cubic RhMn$_{3}$ in Pm$\bar{3}$m by HSE12 (remark: doubtful: a missing or small moment may come from starting with too little spin, or none) → volume 11.3 A^3/atom
orthorhombic Sn$_{2}$AuAg$_{5}$ in Pbam by DFT-r2SCAN → volume 18.9 A^3/atom
rhombohedral AgLi$_{4}$Br$_{5}$ in R3m by DFT (LDA) → volume 24.1 A^3/atom
tetragonal P$_{2}$O$_{2}$Se in I4/mmm by DFT (LDA) → volume 11.9 A^3/atom
Sr8RhAg2 in C2/m by r2SCAN+rVV10 → volume 43.2 A^3/atom
β-Sn in I41/amd, +0.5% uniaxial strain along [001] by DFT-r2SCAN → volume 27.6 A^3/atom; vs experiment: unstrained Sn (I41/amd): volume 27.06 Å³/atom (298 K, diffraction)
BaSe2O in P-421m by DFT-HSE06 → volume 26.4 A^3/atom
orthorhombic PdK$_{2}$Cl$_{3}$Br in Amm2 by vdW-DF-cx → volume 29.3 A^3/atom
monoclinic S in P2$_{1}$/c, -1.2% biaxial strain in the (100) plane by r2SCAN+D3(BJ) → volume 24.0 A^3/atom; vs experiment: unstrained S (P21/c): volume 26.50 Å³/atom (diffraction)
monoclinic CuSeO$_{3}$ in C2/m by r2SCAN+rVV10 → volume 13.8 A^3/atom; vs experiment: CuSeO3 (P-1): volume 13.20 Å³/atom (diffraction)
tetragonal PbHgS$_{2}$ in P$\bar{4}$m2 by rVV10 → volume 31.8 A^3/atom
TaRu3C in Pm-3m by DFT-PBEsol → volume 12.9 A^3/atom
rhombohedral Ga$_{4}$HgAs$_{4}$S in R3m, -1.2% biaxial strain in the (10-10) plane by DFT-PBEsol → volume 22.8 A^3/atom
monoclinic Fe$_{2}$Cs$_{8}$O$_{7}$ in P2$_{1}$/c by r2SCAN+U → volume 24.7 A^3/atom
tetragonal CdNi$_{6}$Ta in P4/mmm by N12 → volume 12.2 A^3/atom
orthorhombic BiSbCl$_{6}$ in Pmn2$_{1}$ by DFT-r2SCAN → volume 29.5 A^3/atom
hexagonal Be$_{3}$N$_{2}$, +3% biaxial strain in the (0001) plane by DFT-PBEsol → volume 7.2 A^3/atom; vs experiment: unstrained Be3N2 (Ia-3): volume 6.75 Å³/atom (diffraction)
monoclinic GeCu$_{2}$O$_{4}$ in C2/c, -1.5% biaxial strain in the (110) plane by MACE-MPA-0 (machine-learned potential) (remark: doubtful: it relaxed to a cell whose proportions differ from the given one's by over 8%) → volume 12.0 A^3/atom
monoclinic Ho$_{2}$DyCeN$_{4}$ in P2/m by DFT-r2SCAN → volume 14.8 A^3/atom
orthorhombic SnAg$_{2}$SrSe$_{4}$ in I222 by r2SCAN+rVV10 → volume 26.5 A^3/atom
gold scandium nitride (AuSc$_{3}$N$_{2}$) in No. 194 by DFT-r2SCAN → volume 14.3 A^3/atom
triclinic MoCr$_{15}$Ca$_{16}$O$_{48}$ in P$\bar{1}$ by r2SCAN+U → volume 10.6 A^3/atom
tetragonal Pt$_{5}$Rh$_{4}$Fe$_{4}$ in I4/m by DFT-r2SCAN → volume 14.1 A^3/atom
NaBeBi in P63/mmc by DFT-r2SCAN → volume 24.6 A^3/atom